Simulation summary

PBE+SOC predicts that cubic ZrN has a density of states within about 0.4 eV of the Fermi level of 0.322 states/eV per atom.

PBE gives Pb in Fm-3m (remark: doubtful) a density of states within about 0.4 eV of the Fermi level of 0.506 states/eV per atom.

r2SCAN+rVV10 gives tetragonal Sn3In in I4/mmm (remark: doubtful: the k-mesh, or the interpolation on it, may be too coarse) a density of states within about 0.4 eV of the Fermi level of 0.450 states/eV per atom.

PBEsol gives rhombohedral In in R-3m (remark: doubtful) a density of states within about 0.4 eV of the Fermi level of 0.429 states/eV per atom.

r²SCAN gives cubic Sn3Na in Pm-3m a density of states within about 0.4 eV of the Fermi level of 0.449 states/eV per atom.

PBEsol predicts that HfZrV2W2 in Pmma has a density of states within about 0.4 eV of the Fermi level of 1.030 states/eV per atom.

LDA gives hexagonal VTaN2 in P-6 a density of states within about 0.4 eV of the Fermi level of 0.239 states/eV per atom.

r²SCAN gives cubic Pd in Fm-3m (remark: doubtful) a density of states within about 0.4 eV of the Fermi level of 1.549 states/eV per atom.

PBE gives cubic ordered Ta0.5Nb0.5 in Pm-3m a density of states within about 0.4 eV of the Fermi level of 1.374 states/eV per atom, a shear modulus (Hill average) of 49.55 GPa, a Young's modulus (Hill average) of 136.3 GPa, a highest zone-centre vibration of the computed cell of 190.8 cm⁻¹, a Poisson's ratio (Hill average) of 0.376 and a longitudinal speed of sound in a polycrystal of 4.465 km/s.

r²SCAN gives rhombohedral PdCo in R-3m (1 + 1 superlattice) a density of states within about 0.4 eV of the Fermi level of 1.036 states/eV per atom, a spin polarisation near the Fermi level of -72.99 % and a largest spin moment on one atom of 2.102 μB. In the lab, PdCo (phase not stated) shows an ordered moment of 2 μB (for Co, neutron diffraction).

r²SCAN predicts that tetragonal Mn2CsP2 in I4/mmm has a density of states within about 0.4 eV of the Fermi level of 0.513 states/eV per atom, a spin polarisation near the Fermi level of -41.52 % and a largest spin moment on one atom of 2.025 μB. As measured, Mn2CsP2 (I4/mmm) has an ordered moment of 2.94 μB (for Mn, at 3.5 K, by neutron diffraction, on a powder).

PBEsol predicts that cubic Sc3ZrN4 in Pm-3m (remark: doubtful) has a density of states within about 0.4 eV of the Fermi level of 0.144 states/eV per atom.

PBEsol gives Ge substituting for Al in B2 IrAl in Pm-3m (3.12% Ge) (remark: doubtful) a density of states within about 0.4 eV of the Fermi level of 0.292 states/eV per atom.

r²SCAN predicts that trigonal SnSi7C4Ge4 in P3m1 has a density of states within about 0.4 eV of the Fermi level of 0.256 states/eV per atom.

optB88-vdW gives rock-salt TiN in Fm-3m a density of states within about 0.4 eV of the Fermi level of 0.435 states/eV per atom, a Drude plasma energy (mean over directions) of 7.564 eV and a resistivity times mean free path, ρλ (mean over directions) of 6.068 10⁻¹⁶ Ω m². In experiments on TiN (Fm-3m), the plasma energy is 7 eV.

r²SCAN gives orthorhombic CoReB in Pnma a density of states within about 0.4 eV of the Fermi level of 0.632 states/eV per atom.

LAK predicts that monoclinic W3NbS7Se in Pm (remark: doubtful) has a density of states within about 0.4 eV of the Fermi level of 0.215 states/eV per atom.

r²SCAN gives Pt in Fm-3m (remark: doubtful: the average over energy may be far from the value at the Fermi level itself, and can even change the other way) a density of states within about 0.4 eV of the Fermi level of 1.464 states/eV per atom.

LDA (VWN) gives CsCl-type AlRu a density of states within about 0.4 eV of the Fermi level of 0.728 states/eV per atom.

LDA predicts that cubic VZr in Pm-3m has a density of states within about 0.4 eV of the Fermi level of 2.015 states/eV per atom, a spin polarisation near the Fermi level of -2.07 % and a largest spin moment on one atom of 0.623 μB.

PBE gives Mg3PbS4 in Pm-3m a density of states within about 0.4 eV of the Fermi level of 0.036 states/eV per atom.

PBEsol+D3(BJ) predicts that SrAl2Ga2 in I4/mmm has a density of states within about 0.4 eV of the Fermi level of 0.320 states/eV per atom.

r²SCAN predicts that hexagonal AlSrGe in P-6m2 has a density of states within about 0.4 eV of the Fermi level of 0.379 states/eV per atom.

SCAN gives tetragonal ReFeTi2 in P4/mmm a density of states within about 0.4 eV of the Fermi level of 0.629 states/eV per atom.

PBEsol predicts that tetragonal NbHfC2 in P4/mmm (remark: doubtful) has a density of states within about 0.4 eV of the Fermi level of 0.296 states/eV per atom and an energy of mixing from HfC and NbC in the Fm-3m structure of 2.788 meV/atom.

PBE predicts that cubic VTa3 in Fm-3m has a density of states within about 0.4 eV of the Fermi level of 1.410 states/eV per atom.

PBE predicts that rhombohedral CuY in R-3m has a density of states within about 0.4 eV of the Fermi level of 0.717 states/eV per atom.

r2SCAN+rVV10 predicts that orthorhombic ReW3S8 in Pmm2 has a density of states within about 0.4 eV of the Fermi level of 0.214 states/eV per atom.

LDA gives orthorhombic OsC2 in Pmmn a density of states within about 0.4 eV of the Fermi level of 0.315 states/eV per atom.

PBE predicts that monoclinic MoReO6 in P21/m (+6.75% shear strain between [001] and [010]) has a density of states within about 0.4 eV of the Fermi level of 0.180 states/eV per atom, an energy relative to the unstrained cell of 36.14 meV/atom and a shear stress of 12.18 GPa.

PBEsol predicts that a Sn-for-P substitution in orthorhombic PbAu2P2 in Cmcm (1 in 12) has a density of states within about 0.4 eV of the Fermi level of 0.333 states/eV per atom.

PBEsol gives tetragonal Co2ScSi2 in I4/mmm a density of states within about 0.4 eV of the Fermi level of 0.551 states/eV per atom, a shear modulus (Hill average) of 97.26 GPa, a Young's modulus (Hill average) of 245.4 GPa, an elastic constant C11 of 271.8 GPa, an elastic constant C12 of 126.5 GPa and an elastic constant C13 of 111.5 GPa.